Computed values

Calculations on Pr2NiGa12 (P4/nbm) with DFT-r2SCAN yield a density of electronic states at ε_F of 0.23 per eV per atom. With DFT-r2SCAN, we obtain for Bi2GeO5 (C2/c) a volume per atom of 15.8 Å3/atom. In experiments on Bi2GeO5 (Cmc21), the volume is 14.46 Å³/atom (diffraction). Calculations on a Si vacancy in reidite (ZrSiO4) (I4_1/a) (in the growth limit that most favours this defect) with r2SCAN with HSE06 band edges (remark: further charges may be stable) yield a charge-state -2 formation energy (E_F at the VB maximum) of 10.89 eV, a charge-state -3 formation energy (E_F at the VB maximum) of 13.28 eV and a charge-state -4 formation energy (E_F at the VB maximum) of 15.55 eV. Calculations on K3Np3SnS8 (R-3m) with r2SCAN+rVV10 yield a mean Bader charge on potassium atoms of 0.82 e, a mean Bader charge on neptunium atoms of 1.92 e, a mean Bader charge on tin atoms of 1.46 e and a mean Bader charge on sulfur atoms of -1.21 e. With r2SCAN+rVV10, we obtain for Ca2ZnSbAs (P2_1/m) an average on-site force constant of Ca of 64 N/m, an average on-site force constant of Zn of 97 N/m, an average on-site force constant of Sb of 88 N/m and an average on-site force constant of As of 128 N/m. With r2SCAN+rVV10, we obtain for LaCuMgTe3 (P2_1/m) an E_hull of 29 meV atom⁻¹, a cohesive energy E_c of 4.08 eV per atom, a crystallographic density D_x of 6.04 g/cm3 and a formation energy with SOC of -1.127 eV per atom. With r2SCAN+SOC, we obtain for YAgCu (I4mm) a calculated band gap E_g of 0.00 eV. With DFT-r2SCAN, we obtain for the (1 1 0) surface plane of CaTiGeO5 (C2/c) (terminated by O over CaGeO) a surface energy of 1.10 J/m². Calculations on YMnRuSi2 (I-4m2) with PBEsol+DMFT yield a largest long-lived d-shell local moment in the paramagnetic state of 2.607 Bohr magnetons and a highest instantaneous on-site magnetic moment of the d electrons of 2.984 Bohr magnetons. With r2SCAN+rVV10, we obtain for C8H20AuF6N4P (C2/m) an E_hull of 154 meV atom⁻¹, a cohesive energy E_c of 4.15 eV per atom, a crystallographic density D_x of 2.39 g/cm3 and a formation energy with SOC of -0.638 eV per atom. Calculations on Hf2CuAg (P4mm) with DFT-r2SCAN yield a density of states at the Fermi level with spin-orbit coupling of 0.54 per eV per atom. Calculations on In2AlPAs2 (P3m1) (at 1.5 gigapascals) with HSE12s yield a calculated minimum vertical band gap of 1.365 eV. With r2SCAN and r2SCAN+rVV10, we obtain for Tl3SbS3 (R3m) a static k value of 21.8. Calculations on YZrNi2P2 (P6_3/mmc) with DFT-r2SCAN yield an unscreened Drude plasma energy of 3.17 eV, a minimum unscreened plasma energy over polarizations of 2.80 eV, a lowest plasmon energy ħω_pl of 17.91 eV, a solar-weighted absorptance of an optically thick sample of 54 %, a visible light transmittance of a 10 nm film of 38 % and a spectral width of the hyperbolic regime of 0.07 eV. Calculations on Sr2AgZnF8 (P-1) with DFT-r2SCAN yield a valence-band effective DOS at room temperature of 7.6e+20 cm^-3, an E(VB) − E(VB−1) in the spin channel of the valence-band maximum of 0.58 eV and a splitting between the highest spin-up and highest spin-down valence states of 0.58 eV. With DFT-r2SCAN, we obtain for Ag5ZnAl2 (Pbam) a V_zz(Zn) of 1.90 ×10²¹ V/m², a Zn quadrupolar asymmetry parameter η_Q of 0.03, an absolute value of the nuclear quadrupole coupling constant of zinc of 5.61 MHz, a max. NQR freq. (Zn) of 1.68 MHz, a V_zz(Al) of -0.38 ×10²¹ V/m² and an Al quadrupolar asymmetry parameter η_Q of 0.64.